Simulation summary

At the PBEsol+DMFT level, YFe2CoC (P4/mmm) shows an electronic specific heat coefficient of 27.030 mJ/(mol K²).

According to PBEsol+DMFT, Hf2Re3Fe (R-3m) has an electronic specific heat coefficient of 31.560 mJ/(mol K²).

At the PBEsol+DMFT level, V4Fe5Ga (P4/mmm) shows an electronic specific heat coefficient of 95.96 mJ/(mol K²).

According to PBEsol+DMFT, NbTaGe (I4/mmm) has an electronic specific heat coefficient of 4.134 mJ/(mol K²).

At the PBEsol+DMFT level, Fe3CoSi4 (R3) (+3.6% biaxial strain in the (0001) plane) shows an electronic specific heat coefficient of 46.376 mJ/(mol K²).

At the PBEsol+DMFT level, 1T-NbS2 (P-3m1) shows an electronic specific heat coefficient of 5.136 mJ/(mol K²). Experiment gives NbS2 (phase not stated) a Sommerfeld coefficient of 10.71 mJ/(mol K²).

At the PBEsol+DMFT level, NbCoNi3Ag (R3m) shows an electronic specific heat coefficient of 16.800 mJ/(mol K²).

According to PBEsol+DMFT, Y2Co2In (C2/c) has an electronic specific heat coefficient of 18.010 mJ/(mol K²).

According to PBEsol+DMFT, LuCr4C4 (I4/m) has an electronic specific heat coefficient of 21.708 mJ/(mol K²).

According to PBEsol+DMFT, kotulskite (PdTe) (P63/mmc) (+0.5% biaxial strain in the (0001) plane) has an electronic specific heat coefficient of 2.748 mJ/(mol K²). Experimentally, PdTe (P63/mmc) has a Sommerfeld coefficient of 6.3 mJ/(mol K²) (below 10 K, from the heat capacity, on a polycrystal).

At the PBEsol+DMFT level, the (11-20) WCo surface (R-3m) (4.0 Å film) shows an electronic specific heat coefficient of 18.200 mJ/(mol K²).

According to PBEsol+DMFT, manganese disulfide (MnS2) (Pa-3) has an electronic specific heat coefficient of 49.74 mJ/(mol K²).